Si–B–Al–Ba–O glass (21.3 at.% Si, 10.5 at.% B, 2.5 at.% Al, 1.8 at.% Ba and 63.9 at.% O) by r2SCAN+rVV10 (remark: a learned potential made the glass) -> vibrational entropy at 300 K 1.78 k_B per atom, zero-point energy 108 meV per atom
BaAu2O4 (barium gold oxide) in I41/a by r2SCAN -> S_vib(50 K) 20.3 J/(mol K), S_vib(100 K) 57.4 J/(mol K), S_vib(200 K) 121.8 J/(mol K), S_vib(298 K) 172.9 J/(mol K), S_vib(600 K) 280.0 J/(mol K), S_vib(1000 K) 366.1 J/(mol K)
AgCrSnSe2S2 in Imm2 by r2SCAN -> S_vib(50 K) 28.7 J/(mol K), S_vib(100 K) 81.2 J/(mol K), S_vib(200 K) 171.5 J/(mol K), S_vib(298 K) 233.8 J/(mol K), S_vib(600 K) 351.4 J/(mol K), S_vib(1000 K) 439.6 J/(mol K)
BaRu4Sb12 (barium ruthenium antimonide) in Im-3 by r2SCAN -> CV,m at 50 K 153 J/(mol K), CV,m at 100 K 306 J/(mol K), CV,m at 200 K 388 J/(mol K), CV,m at 298 K 406 J/(mol K), CV,m at 600 K 420 J/(mol K), CV,m at 1000 K 423 J/(mol K)
Rh4Ga3Ge (rhodium gallium germanide) in P4/mmm by r2SCAN -> distance to the convex hull 77 meV per atom, crystal binding energy relative to isolated atoms 4.88 eV/atom, total DOS at the Fermi energy 0.35 per eV per atom, bare Sommerfeld coefficient 6.56 mJ/(mol K²), calculated density 10.5 g cm⁻³
Zr–Si–Hf–O glass (13.7 at.% Zr, 11 at.% Si, 8.7 at.% Hf and 66.7 at.% O) by r2SCAN+rVV10 (remark: a learned potential made the glass) -> vibrational entropy at 300 K 2.13 k_B per atom, zero-point energy 79.7 meV per atom
BaAg2Zn3 in Cmcm by r2SCAN -> distance to the convex hull 34 meV per atom, crystal binding energy relative to isolated atoms 2.23 eV/atom, total DOS at the Fermi energy 0.46 per eV per atom, bare Sommerfeld coefficient 6.54 mJ/(mol K²), calculated density 7.08 g cm⁻³
CuMo glass by r2SCAN (remark: a learned potential made the glass; the alloy has partly unmixed; some cells are partly ordered) -> D(EF) 0.62 per eV per atom, bare Sommerfeld coefficient 1.8 ×10⁻⁴ k_B/K per atom
Y2Mo2C3 (yttrium molybdenum carbide) in C2/m by PBEsol+DMFT -> Sommerfeld coefficient 4.270 mJ/(mol K²)
FeB-type titanium monosilicide (TiSi) in Pnma, [001]–[010] shear strain: +4.5% by PBEsol+DMFT -> Sommerfeld coefficient 1.344 mJ/(mol K²)
ScMg2Ga intermetallic in P4/mmm by r2SCAN -> distance to the convex hull 63 meV per atom, crystal binding energy relative to isolated atoms 2.87 eV/atom, total DOS at the Fermi energy 0.46 per eV per atom, bare Sommerfeld coefficient 4.36 mJ/(mol K²), calculated density 3.41 g cm⁻³
CuSbSe3 in Cmc21 by r2SCAN+rVV10 -> distance to the convex hull 107 meV per atom, crystal binding energy relative to isolated atoms 3.13 eV/atom, total DOS at the Fermi energy 0.71 per eV per atom, bare Sommerfeld coefficient 8.35 mJ/(mol K²), calculated density 5.84 g cm⁻³, SOC-corrected formation energy -0.117 eV/atom
Ag2Nb3TeSe6 in Amm2 by r2SCAN -> distance to the convex hull 33 meV per atom, crystal binding energy relative to isolated atoms 4.29 eV/atom, total DOS at the Fermi energy 0.36 per eV per atom, bare Sommerfeld coefficient 10.1 mJ/(mol K²), calculated density 6.76 g cm⁻³, SOC-corrected formation energy -0.745 eV/atom
C6H4HgN4S2 in C2/c by r2SCAN+rVV10 -> S_vib(50 K) 49 J/(mol K), S_vib(100 K) 121 J/(mol K), S_vib(200 K) 226 J/(mol K), S_vib(298 K) 306 J/(mol K), S_vib(600 K) 488 J/(mol K), S_vib(1000 K) 658 J/(mol K)
YSn3 intermetallic in I4/mmm by r2SCAN -> distance to the convex hull 109 meV per atom, crystal binding energy relative to isolated atoms 3.85 eV/atom, total DOS at the Fermi energy 0.57 per eV per atom, bare Sommerfeld coefficient 5.36 mJ/(mol K²), calculated density 7.06 g cm⁻³, SOC-corrected formation energy -0.372 eV/atom [experimental value: YSn3 (Pm-3m): formation enthalpy -0.5421 eV/atom (calorimetry)]
Er6CoBr10 in P-1 by r2SCAN+rVV10 -> S_vib(50 K) 131 J/(mol K), S_vib(100 K) 323 J/(mol K), S_vib(200 K) 580 J/(mol K), S_vib(298 K) 741 J/(mol K), S_vib(600 K) 1034 J/(mol K), S_vib(1000 K) 1250 J/(mol K)